Simulation summary

Compound	Space group	Case	Method	Result	experiment
KNaI2O6	Pc	element: K	a learned potential, harmonic, on a structure that the potential relaxed and DFT didn't	zero-point energy by a learned potential 56.3 meV per atom; vibrational entropy at 298 K by a learned potential 277 J/(mol K); mean frequency of K's vibrations by a learned potential 123 cm⁻¹; root-mean-square displacement of K along one axis at 298 K by a learned potential 0.155 Å	-
AlB2-type vanadium diboride (VB2)	-	pressurized to 5 GPa	DFT (PBEsol)	lowest optical phonon at the zone centre (negative if imaginary) 499.2 cm⁻¹; mean linear thermal expansion coefficient at 300 K 4.954 10⁻⁶/K; thermal expansion coefficient across the c axis at 300 K 3.131 10⁻⁶/K; thermal expansion coefficient along the c axis at 300 K 8.599 10⁻⁶/K; mean Grüneisen parameter at 300 K 1.439; heat capacity at constant pressure at 300 K 44.73 J/(mol K)	VB2 (AlB2 type, P6/mmm) at ambient pressure: heat capacity 46.98 J/(mol K); VB2 (P6/mmm) at ambient pressure: linear thermal expansion coefficient 7.6 10⁻⁶/K, linear thermal expansion coefficient 4.7 10⁻⁶/K (in the basal plane, 300 K, high-temperature X-ray powder diffraction), linear thermal expansion coefficient 7.6 10⁻⁶/K (300 to 1300 K)
Ca2ReH6	Fm-3m	element: H	PBEsol, harmonic, at constant volume	harmonic heat capacity at 298 K by PBEsol 129.6 J/(mol K)	-
LaFe2P2	I4/mmm	-	DFT (PBEsol)	lowest optical phonon at the zone centre (negative if imaginary) 133.4 cm⁻¹; mean linear thermal expansion coefficient at 300 K 7.782 10⁻⁶/K; mean Grüneisen parameter at 300 K 1.208; heat capacity at constant pressure at 300 K 110.70 J/(mol K); entropy at 298.15 K 126.95 J/(mol K)	-
delafossite copper aluminum oxide (CuAlO2)	R-3m	-	DFT (PBEsol)	mean linear thermal expansion coefficient at 300 K 6.367 10⁻⁶/K; mean Grüneisen parameter at 300 K 1.119; heat capacity at constant pressure at 300 K 71.40 J/(mol K); entropy at 298.15 K 65.60 J/(mol K)	linear thermal expansion coefficient 11.2 10⁻⁶/K (delafossite, along a, 298 to 1273 K), standard entropy 67 J/(mol K) (298 K)
hafnium silicon telluride (HfSiTe)	P4/nmm	-	r2SCAN+rVV10, harmonic, at constant volume	harmonic heat capacity at 298 K by r2SCAN 69.3 J/(mol K)	-
KTb2CuS4	Cmcm	-	PBEsol, harmonic	vibrational entropy at 298 K by PBEsol 267.2 J/(mol K); lowest phonon among the waves that double the cell (negative if imaginary) by PBEsol 25 cm⁻¹; highest phonon at Γ without the LO shift by PBEsol 332 cm⁻¹; mean phonon frequency by PBEsol 175 cm⁻¹; zero-point energy by PBEsol 32.6 meV per atom; ratio of the lowest phonon gap's upper edge to its lower (1 if there is no gap) by PBEsol 1.17	-
ullmannite-type PdSbS	-	-	a learned potential, harmonic, on a structure that the potential relaxed and DFT didn't	ratio of the lowest phonon gap's upper edge to its lower (1 if there is no gap) by a learned potential 1.17; zero-point energy by a learned potential 32.4 meV per atom; vibrational entropy at 298 K by a learned potential 98.7 J/(mol K)	-
OsBeGe	Fdd2	element: Ge	PBEsol, harmonic, at constant volume	harmonic heat capacity at 298 K by PBEsol 63.9 J/(mol K)	-
ScAu2Mg	Fm-3m	-	DFT (PBEsol)	lowest optical phonon at the zone centre (negative if imaginary) 65.77 cm⁻¹; mean linear thermal expansion coefficient at 300 K 14.60 10⁻⁶/K; mean Grüneisen parameter at 300 K 2.125; heat capacity at constant pressure at 300 K 99.12 J/(mol K); entropy at 298.15 K 165.68 J/(mol K)	-
Li4BaAl	R-3m	element: Ba	PBEsol, harmonic, at constant volume	harmonic heat capacity at 298 K by PBEsol 133.8 J/(mol K)	-
Ca3SbN	Pm-3m	-	r2SCAN+rVV10, harmonic	ratio of the lowest phonon gap's upper edge to its lower (1 if there is no gap) by r2SCAN 1; zero-point energy by r2SCAN 38.7 meV per atom; vibrational entropy at 298 K by r2SCAN 149.0 J/(mol K); harmonic heat capacity at 298 K by r2SCAN 113.0 J/(mol K)	-